{"formula": "Nd2Re3Si5 (neodymium rhenium silicide)", "sg": "P4/mnc", "xc": "r²SCAN", "C11 [GPa]": 313, "C12 [GPa]": 115, "C13 [GPa]": 113, "C33 [GPa]": 203, "C44 [GPa]": 93.5, "C66 [GPa]": 118}
{"formula": "GeNb2Se6", "sg": "C2/m", "xc": "r²SCAN+rVV10", "principal EFG component Vzz at the Ge site [×10²¹ V/m²]": 1.93, "EFG asymmetry parameter η at the Ge site": 0.29, "size of the Ge NMR quadrupolar coupling CQ [MHz]": 9.14, "maximum germanium nuclear quadrupole resonance (NQR) frequency [MHz]": 1.51, "principal EFG component Vzz at the Nb site [×10²¹ V/m²]": -4.38, "EFG asymmetry parameter η at the Nb site": 0.68}
{"formula": "VMo3Ga2C2 (vanadium molybdenum gallium carbide)", "sg": "P3m1", "xc": "SevenNet-l3i5 (machine-learned potential)", "B0 [GPa]": 185}
{"formula": "Rh4Ir4Pt5 intermetallic", "sg": "I4/m", "xc": "r²SCAN", "volume-normalized absorption cross section of a small nanosphere in water (400–700 nm) [μm²/μm³]": 7.4, "volume-normalized absorption cross section of a small nanosphere in water (700–1350 nm) [μm²/μm³]": 1.5}
{"formula": "AcP5 (actinium phosphide)", "sg": "P2_1/m", "xc": "r²SCAN", "average QTAIM atomic volume of Ac [Å³]": 25.3, "average QTAIM atomic volume of P [Å³]": 23.2}
{"formula": "FeB4 (iron tetraboride)", "sg": "Pnnm", "case": "uniaxial [010] strain of +1%", "xc": "r²SCAN", "unit cell dimension a [Å]": 4.500, "unit-cell parameter b [Å]": 5.306, "c lattice constant [Å]": 2.995, "ρ [g/cm^3]": 4.601, "average distance from each atom to its closest neighbor [Å]": 1.763, "d_min(Fe–first shell) [Å]": 1.994, "expt.": "FeB4 (orthorhombic Pnnm): a = 4.579, b = 5.298, c = 2.999 Å (single crystal X-ray diffraction, on the paper's own axes)"}
{"formula": "AuGa on GaSb(001)", "xc": "r²SCAN with HSE06 band edges", "remark": "this method failed its lab check", "electron barrier height [eV]": 0.43, "hole barrier height [eV]": 0.11}
{"formula": "Sn5Se4Te", "sg": "I4/mmm", "xc": "PET-MAD-S 1.6 (machine-learned potential)", "lowest optical phonon frequency at Γ (imaginary shown as negative) [cm-1]": -58.21}